* ZnAl2S4 (P21): DFT-r2SCAN E_f -1.15 eV per atom
* Al2InP3 (I-4m2, No. 119), on the lattice of GaAl2P3: mBJ theoretical minimum vertical band gap 2.451 eV
* WTaSi4 (Cmmm, No. 65): DFT-PBEsol electron-phonon coupling constant λ 0.203, conduction-electron mean free path at 300 K 15.62 nm
* Ag2ZnIn2S5 (Cm): DFT-r2SCAN net spin moment 0.00 μB per atom
* ZnHgSe2 (P3m1, No. 156): Stillinger-Weber (force field) incompressibility 59 GPa
* lanthanum dititanate (La2Ti2O7) (Fd-3m, No. 227): DFT (LDA) V/N 12.3 Å^3/atom [measured: La2Ti2O7 (P21): volume = 12.65 Å³/atom (diffraction)]
* zinc-blende tantalum(III) nitride: DFT-r2SCAN density of states within about 0.2 eV of the Fermi energy 0.602 states/eV per atom, Fermi-surface average of v_F 4.110 10⁵ m/s, free-carrier plasma energy averaged over all directions 4.834 eV, product of resistivity and electron mean free path, averaged over directions 9.471 10⁻¹⁶ Ω m², energy relative to the WC-type phase 521.5 meV atom⁻¹
* carobbiite (potassium fluoride), +3% biaxial strain in the (001) plane, other dimensions held: DFT-PBEsol strain energy 6.536 meV atom⁻¹, ⟨σ_∥⟩ (tension positive) 2.066 GPa